Calculated properties

tetragonal ScZn₂Zr [P4/mmm, tetragonal]; DFT-r2SCAN (remark: metallic, and in good metals electrons carry most of the heat); electronic contribution to the thermal conductivity at 300 K (Wiedemann–Franz law) 17 W/m-K; ratio of bulk modulus to shear modulus 1.97; longitudinal sound velocity 5.17 km s⁻¹; transverse wave speed cT 2.85 km s⁻¹; Debye-averaged speed of sound 3.17 km s⁻¹; ΘD 358 K; κ_min 0.87 W/m-K
cubic Ag [Fm3̄m, cubic]; DFT-r2SCAN (remark: metallic, and in good metals electrons carry most of the heat); electronic contribution to the thermal conductivity at 300 K (Wiedemann–Franz law) 410 W/m-K; ratio of bulk modulus to shear modulus 3.52; longitudinal sound velocity 3.71 km s⁻¹; transverse wave speed cT 1.68 km s⁻¹; Debye-averaged speed of sound 1.90 km s⁻¹; ΘD 218 K; κ_min 0.59 W/m-K; vs experimental value: longitudinal speed of sound = 3.6 km/s (isotropic), transverse speed of sound = 1690 m/s (fcc), mean speed of sound = 1.817 km/s (Debye average of CRC Handbook measured speeds), Debye temperature = 225 K (fcc, bulk value)
tetragonal CaGe₃ [I4/mmm, tetragonal]; DFT-r2SCAN (remark: metallic, and in good metals electrons carry most of the heat); electronic contribution to the thermal conductivity at 300 K (Wiedemann–Franz law) 14 W/m-K; ratio of bulk modulus to shear modulus 1.64; longitudinal sound velocity 4.39 km s⁻¹; transverse wave speed cT 2.55 km s⁻¹; Debye-averaged speed of sound 2.83 km s⁻¹; ΘD 306 K; κ_min 0.70 W/m-K; vs experimental value: Debye temperature = 330 K (calorimetric, low-temperature heat capacity)
L12 Ir₃Zr [Pm3̄m, cubic]; DFT-r2SCAN (remark: metallic, and in good metals electrons carry most of the heat); electronic contribution to the thermal conductivity at 300 K (Wiedemann–Franz law) 78 W/m-K; ratio of bulk modulus to shear modulus 1.75; longitudinal sound velocity 5.34 km s⁻¹; transverse wave speed cT 3.04 km s⁻¹; Debye-averaged speed of sound 3.38 km s⁻¹; ΘD 404 K; κ_min 1.0 W/m-K
MgCoB4 [Pbam]; DFT-r2SCAN (remark: metallic, and in good metals electrons carry most of the heat); Wiedemann–Franz estimate of the electron thermal conductivity in PBEsol at 300 K 24 W/m-K; ratio of bulk modulus to shear modulus 1.28; longitudinal sound velocity 10.2 km s⁻¹; transverse wave speed cT 6.28 km s⁻¹; Debye-averaged speed of sound 6.92 km s⁻¹; ΘD 1014 K; κ_min 3.1 W/m-K
tetragonal B₂Ta [I4₁/amd, tetragonal]; DFT-r2SCAN (remark: metallic, and in good metals electrons carry most of the heat); electronic contribution to the thermal conductivity at 300 K (Wiedemann–Franz law) 80 W/m-K; ratio of bulk modulus to shear modulus 1.54; longitudinal sound velocity 6.97 km s⁻¹; transverse wave speed cT 4.12 km s⁻¹; Debye-averaged speed of sound 4.56 km s⁻¹; ΘD 650 K; κ_min 1.9 W/m-K; vs experimental value: B2Ta (P6/mmm): Debye temperature = 545 K
orthorhombic Sn₂Zr [Fddd, orthorhombic]; DFT-r2SCAN (remark: metallic, and in good metals electrons carry most of the heat); electronic contribution to the thermal conductivity at 300 K (Wiedemann–Franz law) 47 W/m-K; ratio of bulk modulus to shear modulus 1.57; longitudinal sound velocity 4.69 km s⁻¹; transverse wave speed cT 2.76 km s⁻¹; Debye-averaged speed of sound 3.06 km s⁻¹; ΘD 321 K; κ_min 0.71 W/m-K
tetragonal AgInTiZn [P4mm, tetragonal]; DFT-r2SCAN (remark: metallic, and in good metals electrons carry most of the heat); electronic contribution to the thermal conductivity at 300 K (Wiedemann–Franz law) 34 W/m-K; ratio of bulk modulus to shear modulus 2.19; longitudinal sound velocity 4.51 km s⁻¹; transverse wave speed cT 2.40 km s⁻¹; Debye-averaged speed of sound 2.68 km s⁻¹; ΘD 308 K; κ_min 0.77 W/m-K
ScIn2 [Cmmm]; DFT-r2SCAN (remark: metallic, and in good metals electrons carry most of the heat); electronic contribution to the thermal conductivity at 300 K (Wiedemann–Franz law) 39 W/m-K; ratio of bulk modulus to shear modulus 1.68; longitudinal sound velocity 4.27 km s⁻¹; transverse wave speed cT 2.46 km s⁻¹; Debye-averaged speed of sound 2.73 km s⁻¹; ΘD 288 K; κ_min 0.64 W/m-K
orthorhombic AlSi₂Y₂ [Immm, orthorhombic]; DFT-r2SCAN (remark: metallic, and in good metals electrons carry most of the heat); electronic contribution to the thermal conductivity at 300 K (Wiedemann–Franz law) 28 W/m-K; ratio of bulk modulus to shear modulus 1.45; longitudinal sound velocity 6.44 km s⁻¹; transverse wave speed cT 3.86 km s⁻¹; Debye-averaged speed of sound 4.27 km s⁻¹; ΘD 466 K; κ_min 1.1 W/m-K
hexagonal Rh₆TiW [P6̄m2, hexagonal]; DFT-r2SCAN (remark: metallic, and in good metals electrons carry most of the heat); electronic contribution to the thermal conductivity at 300 K (Wiedemann–Franz law) 53 W/m-K; ratio of bulk modulus to shear modulus 1.99; longitudinal sound velocity 6.13 km s⁻¹; transverse wave speed cT 3.36 km s⁻¹; Debye-averaged speed of sound 3.75 km s⁻¹; ΘD 463 K; κ_min 1.2 W/m-K
cubic In₂OSc₆ [Fm3̄m, cubic]; DFT-r2SCAN (remark: metallic, and in good metals electrons carry most of the heat); electronic contribution to the thermal conductivity at 300 K (Wiedemann–Franz law) 11 W/m-K; ratio of bulk modulus to shear modulus 1.90; longitudinal sound velocity 5.43 km s⁻¹; transverse wave speed cT 3.02 km s⁻¹; Debye-averaged speed of sound 3.37 km s⁻¹; ΘD 368 K; κ_min 0.86 W/m-K
CuAu3 [P4/mmm]; DFT-r2SCAN (remark: metallic, and in good metals electrons carry most of the heat); electronic contribution to the thermal conductivity at 300 K (Wiedemann–Franz law) 230 W/m-K; ratio of bulk modulus to shear modulus 6.56; longitudinal sound velocity 3.31 km s⁻¹; transverse wave speed cT 1.18 km s⁻¹; Debye-averaged speed of sound 1.34 km s⁻¹; ΘD 158 K; κ_min 0.50 W/m-K
tetragonal NiSn₃Sr [I4mm, tetragonal]; DFT-r2SCAN (remark: metallic, and in good metals electrons carry most of the heat); electronic contribution to the thermal conductivity at 300 K (Wiedemann–Franz law) 35 W/m-K; ratio of bulk modulus to shear modulus 2.26; longitudinal sound velocity 3.90 km s⁻¹; transverse wave speed cT 2.06 km s⁻¹; Debye-averaged speed of sound 2.30 km s⁻¹; ΘD 236 K; κ_min 0.53 W/m-K
cubic BSc₃Sn [Pm3̄m, cubic]; DFT-r2SCAN (remark: metallic, and in good metals electrons carry most of the heat); electronic contribution to the thermal conductivity at 300 K (Wiedemann–Franz law) 13 W/m-K; ratio of bulk modulus to shear modulus 1.18; longitudinal sound velocity 6.55 km s⁻¹; transverse wave speed cT 4.14 km s⁻¹; Debye-averaged speed of sound 4.55 km s⁻¹; ΘD 499 K; κ_min 1.1 W/m-K
cubic CuPdScSn [F4̄3m, cubic]; DFT-r2SCAN (remark: metallic, and in good metals electrons carry most of the heat); Wiedemann–Franz estimate of the electron thermal conductivity in PBEsol at 300 K 22 W/m-K; ratio of bulk modulus to shear modulus 3.93; longitudinal sound velocity 4.51 km s⁻¹; transverse wave speed cT 1.96 km s⁻¹; Debye-averaged speed of sound 2.22 km s⁻¹; ΘD 257 K; κ_min 0.71 W/m-K